DFT results

formula; space group; case; method; remark; result; expt.
AlMnCu2Te4; I-42m, #121; at 300 kelvin; r2SCAN+rVV10; -; "median free path (heat carriers) 140 nm; median speed (heat carriers) 1.8 km/s; median lifetime (heat carriers) 76 ps"; -
gamma-manganese selenide; -; -; HSE06; -; calculated band gap 3.2 eV; MnSe (P63mc): band gap 3.5 eV (nanostructure, optical gap)
SnNiGe; Pnma, #62; -; HSE06; -; calculated band gap 0.0 eV; -
SnZnRh4Sc2; R-3m, #166; -; r2SCAN; -; states at Fermi level with spin-orbit coupling 0.15 per eV per atom; -
AlGa2Ti; I-4m2, #119; -; SevenNet-l3i5 (machine-learned potential); -; bulk modulus 110 GPa; -
hexagonal Sr (0001) deposited on SiO2 (110) [I-42d]; -; -; r2SCAN+rVV10; -; shortest distance across 2.32 Å; -
WCaBa2N4; Fddd, #70; -; r2SCAN; -; bulk modulus 84 GPa; -
MnK2I2Br4; C2/m, #12; -; r2SCAN+U+rVV10; -; volume 32 Å³ per atom; -
Cu10Te4S13; Cm, #8; copper-site vacancy, 2a site, fractional coordinates 0, 0, 0, growth limit where the defect forms most readily; r2SCAN with HSE06 band edges; further charges may be stable; formation energy with Fermi level in mid gap 0.18 eV; -
cubanite (Fe2CuS3); Pnma, #62; -; r2SCAN; -; "isotropic shear modulus 25.4 GPa; isotropic Young's modulus 67.9 GPa; isotropic Poisson's ratio 0.338; elastic constant C11 113 GPa; elastic constant C12 46.0 GPa; elastic constant C13 48.3 GPa"; -
Sc20Si12C; P2/m, #10; -; r2SCAN; -; states at the Fermi level 0.54 per eV per atom; -
cubic KMgF3 (100) deposited on rhombohedral La4Ti3O12 (10-14); -; -; r2SCAN+rVV10; -; "work of separation 0.894 J/m²; shortest distance across 1.97 Å; interface dipole -0.187 eV"; -
SnV2HfS8; P2/m, #10; -; rVV10; -; lowest optical phonon at the zone centre (negative if imaginary) -120.3 cm⁻¹; -
Rb8O2Cl3; C2/m, #12; -; r2SCAN+rVV10; -; formation energy -1.5 eV per atom; -
MgO (magnesium oxide); -; nitrogen dopant on an oxygen site next to a scandium dopant on a magnesium site; r2SCAN; -; "binding energy (positive if they attract) (N_O(+1) + Sc_Mg(+1) → N_O–Sc_Mg(+2)) -0.54 eV; binding energy (positive if they attract) (N_O(0) + Sc_Mg(+1) → N_O–Sc_Mg(+1)) 0.09 eV; binding energy (positive if they attract) (N_O(-1) + Sc_Mg(+1) → N_O–Sc_Mg(0)) 1.05 eV"; -
Fe6Sc2Ge3; P-62m, #189; -; r2SCAN + SOC; -; orbital moments (spins along a, Sc) 0.001 μB; -
KYSiS4; P21; (011) surface; r2SCAN; -; surface energy 0.3 J/m²; -
RbSc(SeO3)2; P63mc; on the r2SCAN structure; DD-r2SCANH with spin-orbit coupling; -; calculated band gap 7.6 eV; optical gap 4.9 eV (298 K, UV-vis diffuse reflectance)
Pd2LaCaAs2; P-3m1, #164; -; PBEsol; -; volume 21 Å³ per atom; -
In6ZnMg10; P-31m, #162; -; r2SCAN; -; states at the Fermi level 0.41 per eV per atom; -
Li4Al3Si3O12Cl; P-43n; -; r2SCAN; -; "electron density of states mass 0.51 m_e; effective density of conduction states at 300 K 9.1e+18 per cm³; distance to the next conduction band 1.76 eV; hole mass 36 m_e; hole density of states mass 29 m_e; effective density of valence states at 300 K 3.9e+21 per cm³"; -
RuAg2SrF8; P2/m, #10; -; r2SCAN; -; "electron density of states mass 19 m_e; effective density of conduction states at 300 K 2.1e+21 per cm³; distance to the next conduction band of its spin 0.05 eV; hole density of states mass 22 m_e; effective density of valence states at 300 K 2.5e+21 per cm³; distance to the next valence band of its spin 0.18 eV"; -
AlMn8Nb3; Cm, #8; -; r2SCAN; -; states at the Fermi level 0.71 per eV per atom; -
In3GaF6; Fmmm; -; HSE06 + SOC; -; "undoped conductivity over relaxation time (a, 900 K) 0.00049 ×10¹⁸ per Ω m s; undoped conductivity over relaxation time (b, 900 K) 8.1e-05 ×10¹⁸ per Ω m s; undoped conductivity over relaxation time (c, 900 K) 4.6e-05 ×10¹⁸ per Ω m s"; -
Cu12Ga3Al; P4/mmm; -; r2SCAN; -; "mean Bader charge (Cu) -0.19 e; mean Bader charge (Ga) 0.24 e; mean Bader charge (Al) 1.62 e"; -
AlWO4; C2/m, #12; biaxial ε_∥ = -1%, (001) plane; PET-OMAD-S+D3(BJ) (machine-learned potential); -; volume 10 Å³ per atom; unstrained AlWO4 (C2/m): volume 9.78 Å³/atom (diffraction)
FeY2O5; Pnma, #62; -; r2SCAN+U; -; "log moment slope with log volume 0.26; hydrostatic bulk modulus 149 GPa"; -
AgLa2P2O; C2/m, #12; fluorine dopant on an oxygen site, at the chemical potential limit most favorable to the defect; r2SCAN with HSE06 band edges; further charges may be stable; formation energy with Fermi level at valence band top (charge 0) 0.87 eV; -
Fe2BaP4O14; C2/c, #15; -; HLE17; not the ground state; magnetic moment 0.5 μB per atom; -
TiBaLi2O4; I-42m, #121; +0.75% [001] uniaxial strain; PBEsol; -; "lowest optical phonon at the zone centre (negative if imaginary) 143.8 cm⁻¹; mean electronic relative permittivity 3.782; long-wavelength refractive index (mean over directions) 1.945; birefringence (extraordinary less ordinary index) 0.034"; -
HgAsP; P3m1, #156; -; r2SCAN + SOC; The undoped crystal's own electrons and holes change the coefficient by 10 μV/K or more up to 10¹⁹ per cm³ at 600 K and up to 10¹⁹ at 900 K, and the second set's often at heavier doping and lower temperature too. Those values, of which some even have their sign reversed, hang on the gap, and on giving electrons and holes the same relaxation time. r2SCAN usually makes a gap too narrow. HSE06 gives these bands a gap of 0.61 eV; "undoped conductivity over relaxation time (300 K) 0.0010 ×10¹⁸ per Ω m s; undoped conductivity over relaxation time (600 K) 0.21 ×10¹⁸ per Ω m s; undoped conductivity over relaxation time (900 K) 1.6 ×10¹⁸ per Ω m s"; -
TiInO3; P6_3/mmc, #194; -; r2SCAN+U; the magnetic order is undecided; "largest atomic moment 0.30 μB; magnetisation 0.09 T; size of the spin polarisation at Fermi level 49 %; lead of parallel spins over the best other order 3 meV per magnetic atom"; -